DFT results

Crystal; Symmetry; Case; measured; Theory; Calculated VBM–CBM gap [eV]
Ag4AuZn2; Pbam; -; -; DFT-r2SCAN; 0.00
TlVF8; Amm2; ε = +2% along [001], all other strain components zero; -; GW (G0W0 from r2SCAN); 4.01
Zn2(SeO4)(TeO3); P21; -; -; DFT-r2SCAN; 4.06
Sc2IrPd; Cmmm; -; -; TM; 0.00
MnMoO(PO4); C2/c; -; -; DFT-HSE06; 2.56
Mn5GaS8; F-43m; -; -; DFT-HSE06; 0.00
Li2YLuPt2Ge2; P-4m2; -; -; DFT-HSE06; 1.00
BaRh2Cu3; Cmcm; -; -; DFT-r2SCAN; 0.00
MgZnS2; P-4m2; -; -; GW (G0W0 from HSE06); 4.64
ZnCdHfO4; Amm2; -; -; DFT (LDA); 1.62
MgZn7SSe7; P3m1; -; -; DFT-HSE06; 2.54
SrHfO3; Cmcm; -; SrHfO3 (cubic perovskite, Pm-3m): band gap 6.1 eV; DFT-HSE06; 5.60
CoPuO4; Cmmm; -; -; DFT-HSE06; 0.00
La2Pt3AuGa4; P-4m2; -; -; DFT-r2SCAN; 0.00
Cs2Ag2TiS4; P42/mcm; -; band gap 2.44 eV (optical absorption); DFT-HSE06; 2.39
SrHg(SeO3)2; R-3; -; -; DFT-HSE06; 3.59
Pb4SnSe5; R-3m; -; -; SG4; 0.00
K2AsF5; I4mm; -; -; DFT-HSE06; 6.56
CaHfGeO5; C2/c; (001)-plane biaxial strain: +1%; -; RS-DDH+SOC; 6.54
HfTi3C2; P-3m1; -; -; DFT-r2SCAN; 0.00
BiInGeO5; C2/c; -; -; DFT-HSE06; 4.02
Co2B; I4/mcm; -; band gap 0 eV (a metal, no gap); r2SCAN+rVV10; 0.00
Pb2TiGeO6; P4mm; -; -; DFT-HSE06; 3.10
wurtz-stannite Cu2ZnSiS4; -; +2.25% [001] uniaxial strain; unstrained Cu2ZnSiS4 (wurtz-stannite, Pmn21): band gap 2.99 eV (indirect, E perpendicular to c, extrapolated to 0 K); DFT-HSE06; 2.66